DFT results

With revPBE, we obtain for tetragonal rutile SnO2 a K0 of 161 GPa. In experiments on it, the bulk modulus is 203 GPa (polycrystal, ultrasonic).
With DFT-r2SCAN, we obtain for CoPdP in P4/nmm a K0 of 198 GPa.
With DFT-r2SCAN, we obtain for Zr2FeNiSb2 in I-42d, #122 a K0 of 141 GPa.
Calculations on TiW2Mn in P4/nmm with DFT-r2SCAN yield a K0 of 254 GPa.
With DFT-r2SCAN, we obtain for Y2CoInC in P4/mmm, #123 a K0 of 95 GPa.
Calculations on CaLaSeS in R3m with r2SCAN+rVV10 yield a K0 of 68 GPa.
With DFT-r2SCAN, we obtain for SrPtSb in P-6m2, #187 a K0 of 68 GPa.
Calculations on BeSiAsP in Cc, #9 with DFT-r2SCAN yield a K0 of 92 GPa.
With AM05, we obtain for Ti2AlN MAX phase a K0 of 167 GPa. In experiments on it, the bulk modulus is 176.3 GPa (ultrasonic pulse echo).
Calculations on Cs2PtIr2Te6 in P-31m, #162 with r2SCAN+rVV10 yield a K0 of 41 GPa.
With DFT-r2SCAN, we obtain for MnCoNi2Ge2 in P-3m1 a K0 of 161 GPa.
Calculations on GeAsS3F in C2/m, #12 with r2SCAN+rVV10 yield a K0 of 19 GPa.
With rVV10, we obtain for Zr2S4Br3Cl in P1 a K0 of 24 GPa.
Calculations on Ca4AgSnN2 in Amm2, #38 with PET-OMAD-S (machine-learned potential) yield a K0 of 50 GPa.
With DFT-r2SCAN, we obtain for KSr(CO3)F in P-6m2, #187 a K0 of 50 GPa.
With r2SCAN+rVV10, we obtain for Sr3PBr3 in I4132, #214 a K0 of 23 GPa.
Calculations on TeS in P212121, #19 with r2SCAN+rVV10 yield a K0 of 10 GPa.
Calculations on Mn2Co4GeSi in P4/mmm, #123 with DFT-r2SCAN yield a K0 of 225 GPa.
Calculations on Nb4CuIn in I422, #97 with SevenNet-0 (machine-learned potential) yield a K0 of 169 GPa.
With DFT-r2SCAN, we obtain for VRh2Pt in P4/mmm, #123 a K0 of 266 GPa.
With DFT-r2SCAN, we obtain for HgCd2S3 in Imm2, #44 a K0 of 60 GPa.
Calculations on Cd4HgSe5 in R3m, #160 with DFT-PBEsol yield a K0 of 52 GPa.
Calculations on YCrB4 in Pbam, #55 with DFT-r2SCAN yield a K0 of 203 GPa.
With SevenNet-0+D3(BJ) (machine-learned potential), we obtain for Be4IrIn in F-43m, #216 a K0 of 229 GPa.